Crystal, Space group, Case, Method, Remark, Result, experiment
trigonal strontium gallium tin hydride (SrGaSnH), P3m1, +1.6% (0001) biaxial strain, r2SCAN meta-GGA, -, volume 22.6 Å³/atom, unstrained SrGaSnH (P3m1): volume 22.59 Å³/atom (diffraction)
hexagonal NaIn2 intermetallic, P63/mmc, -, DFT (PBEsol), -, lowest optical phonon at the zone centre (negative if imaginary) 34.41 cm⁻¹, -
orthorhombic europium rhenium boride (EuRe2B6), Immm, -, DFT (PBE), -, net magnetic moment 0.71 μB/atom, -
rhombohedral trisodium trithioarsenite (Na3AsS3), R3c, -, DFT (PBE), -, net magnetic moment 0.00 μB/atom, -
rhombohedral silver indium diselenide (AgInSe2), R-3m, -, PET-OMAD-S (machine-learned potential), -, bulk modulus 69 GPa, "AgInSe2 (chalcopyrite, I-42d): bulk modulus 42 GPa"
tetragonal lithium lanthanum gold oxide (LiLaAu4O8), I-4, -, r2SCAN meta-GGA, -, net magnetic moment 0.00 μB/atom, -
hexagonal CeRhIn intermetallic, P-62m, -, linear response in PBEsol, -, electron-phonon coupling λ 0.34, -
hexagonal zirconium cobalt boride (ZrCo3B2), P6/mmm, -, DFT (PBE), -, bulk modulus 247 GPa, -
zinc-blende CdTe, F-43m, at 1 GPa, r2SCAN+rVV10, -, volume 34.0 Å³/atom, CdTe (F-43m) at ambient pressure: volume 34.01 Å³/atom (diffraction)
trigonal dicalcium nitride hydride (Ca2NH), P-3m1, "(11-20) surface plane, t_film = 7.0 Å", HSE06 hybrid DFT, -, surface electron affinity 1.43 eV, -
Tl9Te7, C2/m, -, r2SCAN meta-GGA, -, net magnetic moment 0.00 μB/atom, -
KNa5Nb2O8, Pm, -, r2SCAN meta-GGA, -, density 2.94 g/cm³; energy above competing phases 42 meV/atom; cohesive energy 5.00 eV/atom, -
monoclinic zirconium trisulphide (ZrS3), P21/m, -, HSE06+D3, -, net magnetic moment 0.00 μB/atom, -
orthorhombic lead tetroxide (Pb3O4), Pbam, -, r2SCAN meta-GGA, -, "electronic permittivity 5.91; lowest optical vibration 31 cm⁻¹; highest vibration at Γ, with the longitudinal shift 518 cm⁻¹", -
tetragonal cadmium zinc sulfide (CdZnS2), P-4m2, -1.2% (001) biaxial strain, PET-OMAD-S+D3(BJ) (machine-learned potential), -, lowest optical phonon at the zone centre (negative if imaginary) 63.47 cm⁻¹, -
trigonal lithium radium lanthanum chloride (LiRaLaCl6), P3, -, r2SCAN+rVV10, -, static dielectric constant 12.0, -
CaCuO2, Amm2, -, rev-vdW-DF2, -, largest atomic moment 0.27 μB; magnetisation 0.00 T; lead of parallel spins over the best other order -7 meV per magnetic atom, CaCuO2 (P4/mmm): ordered moment 0.51 μB (for Cu)
monoclinic tin germanide (SnGe7), Cm, "As_Sn, 1 in every 4 substituted", r2SCAN meta-GGA, doubtful: it includes the strain energy of another functional's geometry, substitution energy 0.13 eV, -
α-Ti, P63/mmc, -2.4% biaxial strain in the (0001) plane, DFT (PBE), -, computed band gap 0.00 eV, "unstrained Ti (P63/mmc): band gap 0 eV (a metal, no gap)"
tetragonal K9Pb intermetallic, P4/nmm, -, r2SCAN meta-GGA, -, formation energy 0.00 eV/atom, -
Au, Fm-3m, "+2% biaxial strain in the (001) plane, other dimensions held", EAM (force field), -, "energy relative to the unstrained cell 13.60 meV/atom; mean in-plane stress, positive in tension 6.089 GPa", -
monoclinic MgFe2TeCl4, C2, "double counting: following, kelvin: 600", "PBEsol+DMFT at 600 K, paramagnetic", -, paramagnet's gap by DMFT 1.8 eV; paramagnet's largest lasting local moment along one axis by DMFT 3.8 μB; largest instantaneous local moment along one axis by DMFT 3.84 μB, -
tetragonal potassium lanthanum titanium oxide (KLaTi2O6), P4/mmm, applied [100]–[001] shear of +3.6%, DFT (PBEsol), -, lowest optical phonon at the zone centre (negative if imaginary) 40.18 cm⁻¹; mean electronic relative permittivity 6.444; long-wavelength refractive index (mean over directions) 2.539, -
monoclinic potassium copper sulfide (KCu2S2), C2/m, -, DFT (PBE), -, volume 20.0 Å³/atom, -
tetragonal yttrium rhodium hydride (YRhH), P4/mmm, -, r2SCAN meta-GGA, -, formation energy -0.75 eV/atom, -
hexagonal strontium arsenide (SrAs), P-62m, keeping the SrP lattice, DFT (PBEsol), doubtful, density of states within about 0.4 eV of the Fermi level 0.086 states/eV per atom, -
tetragonal Ge3Si, P-4m2, -, r2SCAN meta-GGA, -, formation energy 0.01 eV/atom, -
YAgO2, P63/mmc, -, HSE06 hybrid DFT, -, volume 14.3 Å³/atom, -
Ti2VCN2, I4/mmm, -, DFT (PBEsol), -, density of states within about 0.2 eV of the Fermi level 0.398 states/eV per atom; shear modulus (Hill average) 206.8 GPa; Young's modulus (Hill average) 505.6 GPa; elastic constant C11 598.2 GPa; elastic constant C12 226.6 GPa; elastic constant C13 124.5 GPa, -
Ca2WO2N2, Imma, -, r2SCAN meta-GGA, -, formation energy -1.96 eV/atom, -
orthorhombic Na2GeS3, Cmc21, -, MACE-MPA-0 (machine-learned potential), -, formation energy -0.84 eV/atom, -
orthorhombic SnGe2ZnO4, Pmm2, -, SevenNet-0 (machine-learned potential), doubtful: it includes the strain energy of another functional's geometry, energy of mixing from Sn3ZnO4 and Ge3ZnO4 in the Pmm2 structure 34.01 meV/atom, -